Computed values

r2SCAN+rVV10 gives KNb(BO₃)₂ (R-3, #148) a density of 3.40 g/cm³ and a cohesive energy of 6.45 eV/atom.

r2SCAN gives Pd5ZnSe (P4/mmm) a mean absorption of a small sphere in water from 700 to 1350 nm of 2.8 μm² per μm³ and a mean absorption of a small sphere in water from 400 to 700 nm of 15.9 μm² per μm³.

r2SCAN gives SrNi3Pd2Sb3 (Cmcm) a density of 8.14 g/cm³, a cohesive energy of 3.98 eV/atom and a states at Fermi level of 0.53 per eV per atom.

PET-OMAD-S (machine-learned potential) predicts that zinc-blende GaAs (F-43m) has a bulk modulus of 64 GPa. Experimentally, it has a bulk modulus of 75.5 GPa (300 K, adiabatic).

PBEsol predicts that silver hafnium fluoride (AgHfF₅) (I-4, #82) has a formation energy of -2.88 eV per atom.

r2SCAN gives sodium lead oxide (Na₂Pb₂O₃) (I2₁3, #199) a density-of-states mass of the electrons of 1.42 mₑ, an electron mass in the lightest direction of 0.39 mₑ, an electron mass in the heaviest direction of 0.39 mₑ, an electrons' distance to the next band at their edge of 1.00 eV, a density-of-states mass of the holes of 0.22 mₑ and a hole mass in the lightest direction of 0.23 mₑ.

HSE06 gives NaLiSb₂O₆ (C2/m, #12) a computed least direct gap of 4.99 eV, a density of 4.46 g/cm³ and an energy above competing phases of 45 meV/atom.

HSE06 gives pyrite FeS₂ (Pa-3, #205) a computed smallest direct gap of 2.369 eV.

PBEsol, at 300 K with vibrations predicts that PmTiSbO6 (P312) has a volume at 300 K with vibrations by PBEsol of 13.12 Å³ per atom.

PBEsol gives magnesium zinc oxide (MgZnO₂) (R-3m, #166) (-1.2% (0001) biaxial strain) a static dielectric constant of 15.1.

PBE predicts that lithium gallium germanide (LiGa₂Ge) (Fm-3m, #225) has a formation energy of -0.05 eV per atom.

PBEsol gives cesium sodium actinium oxide (CsNaAc₂O₄) (P3m1, #156) a static dielectric constant of 20.8.

r2SCAN+rVV10 gives CsLi2(NH2)3 (Cmcm) a computed least direct gap of 2.78 eV.

r2SCAN predicts that calcium beryllium titanium oxide (Ca₂BeTiO₅) (Imma, #74) has a volume of 10.9 Å³ per atom.

r2SCAN predicts that PaU2Sb2N3 (P4/nmm) has a density of 10.33 g/cm³, an energy above competing phases of 47 meV/atom, a cohesive energy of 6.02 eV/atom and a states at Fermi level of 0.51 per eV per atom.

r2SCAN gives michenerite (BiPdTe) a density of 9.68 g/cm³, an energy above competing phases of -29 meV/atom, a cohesive energy of 3.23 eV/atom and a states at Fermi level of 0.46 per eV per atom. As measured, BiPdTe (P213) has a density of 10 g/cm³ (michenerite, X-ray density, approximate).

optB86b-vdW gives AgBiSCl2 (Cmcm) a formation energy of -0.74 eV per atom.

r2SCAN predicts that Ti₄C₃N (Pm-3m, #221) has a density of states within about 0.4 eV of the Fermi level of 0.210 states/eV per atom.

PBEsol gives gallium yttrium nitride (GaYN₂) (P-4m2, #115) a bulk modulus of 138 GPa.

r2SCAN+rVV10 gives Ge7Sb2Se10 (R-3m) a magnetic moment of 0.00 μB per atom.

r2SCAN+D3(BJ) gives Hg₂Mg₄Se₃Te₃ (P3m1, #156) (remark: without LO-TO splitting) a highest zone-center phonon of 311 cm⁻¹.

r2SCAN+rVV10 gives gallium iridium selenide (GaIr₃Se₅) (Pmn2₁, #31) a volume of 18.6 Å³ per atom.

r2SCAN+U gives calcium cobalt manganese oxide (Ca₂CoMnO₆) (P2₁/c, #14) a formation energy of -2.20 eV per atom.

phonons alone in r2SCAN, at 300 K gives intermetallic LiPtCu₂ (P4/mmm, #123) a mean free path of electrons at 300 K in r2SCAN of 22.8 nm.

r2SCAN gives intermetallic ZrCu₄In (F-43m, #216) a bulk modulus of 140 GPa.

r2SCAN gives intermetallic LaNi₂Be₃ (P6/mmm, #191) a magnetic moment of 0.03 μB per atom.

MACE-MPA-0 (machine-learned potential) gives aluminum gallium magnesium selenide (AlGaMgSe₄) (R3m, #160) a lowest optical phonon at the zone centre (negative if imaginary) of 35.62 cm⁻¹.

r2SCAN predicts that intermetallic ThGa₃ (Pm-3m, #221) has a magnetic moment of 0.00 μB per atom.

GFN1-xTB (tight binding) predicts that cubic InN has a shear modulus (Hill average) of 30.80 GPa, a Young's modulus (Hill average) of 81.59 GPa, an elastic constant C11 of 110.4 GPa, an elastic constant C12 of 61.04 GPa, an elastic constant C44 of 35.72 GPa and a Poisson's ratio (Hill average) of 0.325.

r2SCAN predicts that triclinic CuWO₄ has a largest atomic moment of 0.68 μB, a magnetisation of 0.00 T and a lead of parallel spins over the best other order of -15 meV per magnetic atom. In experiments on it, the ordered moment is 0.67 μB (for Cu).

r2SCAN predicts that BaSrNb2O6 (P4/mmm) has a least plasma energy over polarisations of 4.73 eV, a share of sunlight that a flat surface absorbs of 36 %, a plasmonic quality −ε1/ε2 at 633 nm of 4.20, a reflectance at 633 nm of 79 %, a transmittance of daylight through a film 10 nm thick of 97 % and a contrast of the reflectance between polarisations at 633 nm of 1 points.

PBEsol gives Al₄Sb₃P (P-43m, #215) a longitudinal speed of sound in a polycrystal of 5.138 km/s, a transverse speed of sound in a polycrystal of 2.873 km/s and an elastic Debye temperature of 318.7 K.